Computed values

Calculations on orthorhombic SrFeN<sub>2</sub> [No. 64] (under biaxial strain of +1.5% in the (100) plane) with PBEsol+DMFT yield a largest screened d-shell local moment in the paramagnetic phase of 0.632 μB, a max. d-shell μ<sub>inst</sub> of 1.970 μB and a quasiparticle mass enhancement factor m*/m<sub>b</sub> of 1.625.
Calculations on the (10-11) surface plane of rhombohedral Ag<sub>2</sub>Cu<sub>2</sub>In [No. 166] (d<sub>slab</sub> = 10.0 Å) with r2SCAN+D3(BJ)-ATM (remark: doubtful: it includes the strain energy of another functional's geometry) yield an E<sub>surf</sub> of 0.71 J/m^2.
Calculations on cubic Ge<sub>3</sub>Cl<sub>8</sub> [No. 219] (2 GPa) with M05 yield a theoretical E<sub>g</sub> of 5.57 eV.
With DFT-PBEsol, we obtain for IrPtSi2 [Pmc21] an elastic Debye temperature θ<sub>D</sub> of 387.5 K.
Calculations on Zr2NbPt [P4/mmm] with DFT-r2SCAN yield a 400–700 nm absorption cross section per volume of a sphere in water in the small-particle limit of 15 μm²/μm³ and a 700–1350 nm absorption cross section per volume of a sphere in water in the small-particle limit of 3.5 μm²/μm³.
Experiment gives Ba3SrSi8O8N8 (P1) a volume of 13.40 Å³/atom (300 K, diffraction). With DFT-r2SCAN, we obtain for triclinic Ba<sub>3</sub>SrSi<sub>8</sub>O<sub>8</sub>N<sub>8</sub> [No. 1] an atomic volume of 13.5 Å^3/atom.
Calculations on orthorhombic GaAl<sub>2</sub> [No. 70] with DFT-r2SCAN yield a gallium 4s density of states at the Fermi energy per eV per gallium atom of 0.11, a gallium 4p density of states at the Fermi energy per eV per gallium atom of 0.24 and an aluminum 3p density of states at the Fermi energy per eV per aluminum atom of 0.22.
With DFT-HSE06, we obtain for tetragonal Tl<sub>2</sub>CrF<sub>5</sub> [No. 123] a theoretical E<sub>g</sub> of 4.29 eV.
With r2SCAN+rVV10 with HSE06 band edges, we obtain for a WSTe/WSe<sub>2</sub> heterobilayer a band offset CBM(WSTe) − CBM(WSe<sub>2</sub>) of 0.498 eV.
Calculations on cubic Fr<sub>2</sub>NaSbF<sub>6</sub> [No. 225] with DFT-r2SCAN yield an atomic volume of 19.4 Å^3/atom.
Calculations on orthorhombic Mg<sub>5</sub>In<sub>3</sub> [No. 69] with DFT-r2SCAN yield a modulus of rigidity of 21.8 GPa, an elastic modulus (E) of 56.5 GPa, a Poisson's ratio of 0.30, a D<sub>calc</sub> of 4.29 g cm⁻³, a bulk modulus (K) of 46.3 GPa and a Ranganathan–Ostoja-Starzewski anisotropy index of 0.21.
Calculations on orthorhombic Mg<sub>2</sub>Al<sub>2</sub>O<sub>5</sub> [No. 46] with DFT-HSE06 yield a theoretical minimum vertical gap between the valence and conduction bands of 5.11 eV.